According to r2SCAN+U, ZnNi2(BO3)2 [Pnnm] has an average volume per atom of 9.2 A^3/atom.
At the HSE06+D3 level, RbNbOCl4 [C2] shows an average volume per atom of 24.2 A^3/atom.
According to PBEsol, RbYS2 [R-3m] has an average volume per atom of 26.4 A^3/atom. As measured, it has a volume of 26.95 Å³/atom (302 K, diffraction).
According to r2SCAN+U, Mg2Cr(PO4)2 [P-1] has an average volume per atom of 12.4 A^3/atom.
At the r2SCAN+rVV10 level, chalcopyrite ZnGeSb2 shows an average volume per atom of 28.1 A^3/atom.
According to r2SCAN+U, Sr2NiTaO6 [I4/m] has an average volume per atom of 12.1 A^3/atom.
According to r2SCAN+U, Fe3Cr7O16 [P1] has an average volume per atom of 9.9 A^3/atom.
According to PBE, Hg4Te3S [P-43m] has an average volume per atom of 34.1 A^3/atom.
According to r2SCAN+rVV10, TiBe2C2 [P-3m1] has an average volume per atom of 8.1 A^3/atom.
At the rev-vdW-DF2 level, LiBiO2 [Cc] shows an average volume per atom of 14.3 A^3/atom. As measured, LiBiO2 (Ibam) has a volume of 14.51 Å³/atom (diffraction).
At the PBE+D3 level, Cd2HgS3 [P3m1] shows an average volume per atom of 25.5 A^3/atom.
According to r²SCAN, Ba3Fe4Ni2As6 [C2/m] has an average volume per atom of 20.8 A^3/atom.
According to PBEsol, Li2HCl [P4/mmm] has an average volume per atom of 13.3 A^3/atom.
According to r²SCAN, TlY(TeO3)2 [P2_1/c] has an average volume per atom of 17.8 A^3/atom.
At the r²SCAN level, α-copper divanadate shows an average volume per atom of 12.8 A^3/atom. Measurements on it find a volume of 12.71 Å³/atom (diffraction).
According to r²SCAN, SmMnB2 [Pnma] has an average volume per atom of 12.9 A^3/atom.
At the PBEsol level, CdHg3S4 [P-43m] shows an average volume per atom of 25.3 A^3/atom.
According to r2SCAN+U, RaCrO4 [I4_1/amd] has an average volume per atom of 16.5 A^3/atom.
At the GFN1-xTB (tight binding) level, Ga3AlN4 [I-42m] shows an average volume per atom of 12.8 A^3/atom.
According to r²SCAN, SrV2Sb2 [I4/mmm] has an average volume per atom of 25.1 A^3/atom.
At the r2SCAN+rVV10 level, zinc indium telluride [I-42m] shows an average volume per atom of 33.6 A^3/atom.
At the r2SCAN+rVV10 level, Pd2I5Br [P-1] shows an average volume per atom of 30.6 A^3/atom.
At the SevenNet-l3i5 (machine-learned potential) level, MgGeN2 [P3m1] (-0.75% biaxial strain in the (0001) plane) shows an average volume per atom of 12.2 A^3/atom.
According to r²SCAN, TlAsTe2 [R-3m] has an average volume per atom of 31.0 A^3/atom.
According to PET-OMAD-S (machine-learned potential), Cu2InGaTe4 [I-4] has an average volume per atom of 28.3 A^3/atom.
At the MACE-MPA-0 (machine-learned potential) level, MgZnO2 [P3m1] (+0.75% (0001) biaxial strain) shows an average volume per atom of 12.3 A^3/atom.
According to r2SCAN+U, LiTi2F6 [F222] has an average volume per atom of 14.1 A^3/atom.
According to AM05, TaNbMo [P3m1] has an average volume per atom of 16.7 A^3/atom.
At the r²SCAN level, Sr2Mg4Si3 [P-62m] shows an average volume per atom of 23.7 A^3/atom.
At the HSE06 level, LiRaF3 [Pm-3m] shows an average volume per atom of 13.7 A^3/atom.
At the r²SCAN level, V2AuC [P6_3/mmc] shows an average volume per atom of 12.4 A^3/atom.
At the PBEsol level, strontium diiodide [Fm-3m] shows an average volume per atom of 41.3 A^3/atom. When SrI2 (Pbca) is measured, the volume is 41.45 Å³/atom (diffraction).